Reported measurements

HgCl2 (Pnma, Z = 4, diffraction) | measured | unit-cell volume 328 Å³
Hg2P3Br (Pbcn, Z = 4) | measured | unit-cell volume 558 Å³
U3Sb4Pd3 (I-43d, Z = 4) | measured | unit-cell volume 908 Å³
Mo (Im-3m, 2 atoms per cell) | measured | unit-cell volume 31 Å³
As2Pd (Pa-3, 12 atoms per cell, diffraction) | measured | unit-cell volume 214 Å³
TlBrO3 (KBrO3 type, R3m, hexagonal axes, 15 atoms per cell) | measured | unit-cell volume 264 Å³
Zr5Pt3 (hexagonal Mn5Si3-type, P63/mcm, 16 atoms per cell, 300 K, powder XRD) | measured | unit-cell volume 312 Å³
LuCo3B2 (P6/mmm, Z = 1, 298 K) | measured | unit-cell volume 65 Å³
SnF4 (SnF4 type, I4/mmm, Z = 2) | measured | unit-cell volume 130 Å³
MgNi2 (P63/mmc, Z = 8, diffraction) | measured | unit-cell volume 319 Å³
Li7Ge2 (Cmmm, 36 atoms per cell) | measured | unit-cell volume 565 Å³
MoO2 (P42/mnm, Z = 2, diffraction) | measured | unit-cell volume 66 Å³